compound	space group	system	method	remark	result	experiment
C	-	sheet, parallel-stacked bilayer, C on top of C	rev-vdW-DF2	-	binding energy of the two layers 0.264 J/m²	-
6H-SiC	-	uniaxially strained by +3% along [0001], zero transverse strain	GGA-PBE	-	hole mass (harmonic mean over directions) 0.717 m_e	unstrained SiC (6H, P63mc): hole mass = 1 m_e
In2 Na1	Imma	-	GGA-PBEsol	-	logarithmic mean energy of the phonons that couple 5.0 meV; London penetration depth without defects 63 nm; coherence length without defects 243 nm; spread of the superconducting gap over the Fermi surface 58 %; product of λ and the phonons' mean square energy 53 meV²	-
zinc blende GaAs	-	-	GGA-PBEsol	-	calculated band gap 0.38 eV	band gap = 1.43 eV (zincblende)
BaFe2P2	I4/mmm	-	r²SCAN	-	density 5.35 g/cm³; energy above competing phases -122 meV/atom; cohesive energy 4.44 eV/atom; states at Fermi level 0.13 per eV per atom	-
Cl1 Cs2 N3	I4/mmm	gap: HSE06	the Bethe-Salpeter equation (on r2SCAN's bands)	-	binding energy of the lowest singlet exciton by the Bethe-Salpeter equation 3.137 eV; height of the first bright exciton above the lowest singlet 2488 meV; height of the lowest singlet exciton above the lowest triplet 1076.9 meV	-
LaMnO4	I41/amd	-	GGA-PBE	-	density 4.69 g/cm³; cohesive energy 5.88 eV/atom	-
ordered Si0.5Sn0.5	P-6m2	under biaxial strain of +2.25% in the (0001) plane, other dimensions fixed	HSE06	doubtful: the step to a band edge, which was taken from another method's bands, may not hold here	calculated band gap 0.38 eV	-
A15 Nb3Te	-	-	linear response in PBEsol	-	electron-phonon coupling λ 0.57	-
Fe2 O6 Sr3	Imm2	-	r2SCAN+U	-	volume 13.7 Å³/atom	-
Al1 B1 N2	P3m1	(11-20) face, 4.3 Å thick layer	GGA-PBE	-	surface ionization energy 4.87 eV	-
ordered Mg0.5Zn0.5Se	R-3m	-	GGA-PBE	-	elastic constant C11 105.0 GPa; elastic constant C12 55.04 GPa; elastic constant C13 37.02 GPa; elastic constant C33 122.4 GPa; elastic constant C44 13.70 GPa	-
Mo1 O2	Pbcn	-	r²SCAN	-	volume 10.8 Å³/atom	Mo1 O2 (P21/c): volume = 10.83 Å³/atom (diffraction)
Hg2 Pb1 Te4 Zn1	Pmm2	-	HSE06	-	calculated smallest direct gap 1.255 eV	-
Li1 Mg1 Pt1 Sn1	F-43m	-	r²SCAN	-	density 8.59 g/cm³; energy above competing phases -38 meV/atom; cohesive energy 3.77 eV/atom; states at Fermi level 0.26 per eV per atom	-
AlB2-type YB2	P6/mmm	-	r²SCAN	-	resistivity from phonons at 300 K (in the basal plane) 14.18 μΩ cm; resistivity from phonons at 300 K (along c) 15.69 μΩ cm; electron-phonon coupling constant λ 0.415; electrons' mean free path at 300 K 9.732 nm	resistivity = 39 μΩ cm (AlB2 type, single crystal, in the basal plane), resistivity = 39 μΩ cm (298 K)
Cd1 P8 Sc1	P-1	-	GGA-PBEsol	-	density 3.46 g/cm³; states at Fermi level 0.25 per eV per atom	-
vacancy-ordered double perovskite Cs2PdCl6	Fm-3m	-	GGA-PBE	-	volume 32.8 Å³/atom	-
Li2MnF4	Cmmm	-	r2SCAN+U	the magnetic order is undecided	largest atomic moment 4.21 μB; magnetisation 0.75 T; lead of parallel spins over the best other order 0.0 meV per magnetic atom	-
Ac1 Ni1 Sn2	Cmcm	-	r²SCAN	-	volume 24.9 Å³/atom	-
B2 C1 Te1	-	sheet, parallel-stacked bilayer, B on top of B	GGA-PBEsol	-	density of states within about 0.2 eV of the Fermi level 0.200 states/eV per atom	-
AlB2-type ScB2	P6/mmm	-	GGA-PBEsol	-	density of states within about 0.2 eV of the Fermi level 0.306 states/eV per atom; mean Fermi velocity 6.093 10⁵ m/s; Drude plasma energy (mean over directions) 5.667 eV; Drude plasma energy (in the basal plane) 5.794 eV; Drude plasma energy (along c) 5.403 eV; resistivity times mean free path, ρλ (mean over directions) 9.663 10⁻¹⁶ Ω m²	-
Ca2 Ni5 Sb5 Zr3	Imm2	-	GGA-PBE	-	net magnetic moment 0.00 μB/atom	-
C3 Ta2 Zr1	P-3m1	-	LAK	-	density of states within about 0.2 eV of the Fermi level 0.271 states/eV per atom	-
Ca1 Ge1 N2	R-3m	-	BLYP	doubtful: the cell is unstable against strain in DFT	bulk modulus 57 GPa	-
Cl3 Cs1 Hg1	P4/mbm	-	r2SCAN+rVV10	-	formation energy -1.50 eV/atom	-
NaCl-type SrS	-	under biaxial strain of -1.5% in the (001) plane	GGA-PBE	doubtful	mean electron effective mass 0.40 m_e	-
Li3Ba4SiP2	R3m	(0001) surface	RPBE	-	adsorption energy of N by RPBE -0.50 eV	-
Ba1 Lu2 O5 Pd1	P4/mbm	-	r²SCAN	-	density 9.32 g/cm³; energy above competing phases 31 meV/atom; cohesive energy 6.14 eV/atom	-
Ag2 In1 Ti6	I4/mmm	spin-paired calculation	r²SCAN	-	bulk modulus 115 GPa	-
rock-salt PbSe	Fm-3m	-1.6% biaxial strain in the (001) plane	GGA-PBEsol	-	lowest optical phonon at the zone centre (negative if imaginary) 49.20 cm⁻¹	-
Nb2 O5	Pmmn	-	r²SCAN	-	calculated smallest direct gap 3.421 eV	Nb2 O5 (orthorhombic, Pbam): band gap = 3.5 eV